r2SCAN gives A15 Nb₃Al an incompressibility of 168 GPa. As measured, Nb3Al (Pm-3n) has a bulk modulus of 177 GPa (powder).
PBEsol gives K₂CdCl₂Br₂ [I4/mmm] an incompressibility of 21 GPa.